DFT results

With HSE06, we obtain for Mo2CCl2 in P-3m1 a theoretical minimum vertical gap between the valence and conduction bands of 1.48 eV.
With HSE06, we obtain for KNbSe2 in #194 a theoretical minimum vertical gap between the valence and conduction bands of 1.38 eV.
With HSE06, we obtain for HfSnN2 in #129 a theoretical minimum vertical gap between the valence and conduction bands of 0.80 eV, a density of 8.80 g cm⁻³ and an energy above the lowest-energy combination of other phases of 323 meV/atom.
Calculations on PdSeO4 (palladium(II) selenate) in #15 with HSE06 yield a theoretical minimum vertical gap between the valence and conduction bands of 3.46 eV.
With HSE06, we obtain for Li2O (dilithium oxide) in #189 a theoretical minimum vertical gap between the valence and conduction bands of 7.11 eV.
With HSE06, we obtain for Ac2MgSiO6 in #225 a theoretical minimum vertical gap between the valence and conduction bands of 5.59 eV and a density of 8.66 g cm⁻³.
Calculations on CsNaTa2O6 in #225 with r2SCAN yield a theoretical minimum vertical gap between the valence and conduction bands of 2.54 eV.
With r2SCANh, we obtain for Cu2GaTe2I in #119 a theoretical minimum vertical gap between the valence and conduction bands of 1.00 eV and a density of 5.84 g cm⁻³.
With HSE06, we obtain for Ag3PS4 in C2 a theoretical minimum vertical gap between the valence and conduction bands of 2.72 eV. As measured, Ag3PS4 (Pmn21) has an optical gap of 2.43 eV (at room temperature, by diffuse reflectance).
Calculations on KNa7Be4I16 in #6 with HSE06 yield a theoretical minimum vertical gap between the valence and conduction bands of 5.10 eV and a theoretical band-gap energy (incl. SOC) of 4.74 eV.
Calculations on Ba2CaPoO6 in #12 with r2SCANh yield a theoretical minimum vertical gap between the valence and conduction bands of 3.34 eV, a theoretical band-gap energy (incl. SOC) of 3.33 eV, a density of 6.56 g cm⁻³ and an energy above the lowest-energy combination of other phases of -79 meV/atom.
Calculations on MnO (manganous oxide) in #150 with r2SCAN+U yield a theoretical minimum vertical gap between the valence and conduction bands of 1.10 eV.
Calculations on weberite-type Y3TaO7 in #20 with r2SCANh yield a theoretical minimum vertical gap between the valence and conduction bands of 5.24 eV, a density of 6.39 g cm⁻³ and an energy above the lowest-energy combination of other phases of -14 meV/atom.
With r2SCANh, we obtain for CuCrF6 in #148 a theoretical minimum vertical gap between the valence and conduction bands of 1.54 eV and a density of 4.34 g cm⁻³.
With r2SCAN+rVV10, we obtain for SrSnSe2 in #11 a theoretical minimum vertical gap between the valence and conduction bands of 0.75 eV.
Calculations on K2Nb3Cl9 in #12 with HSEsol yield a theoretical minimum vertical gap between the valence and conduction bands of 1.66 eV, a density of 3.12 g cm⁻³ and an energy above the lowest-energy combination of other phases of -42 meV/atom.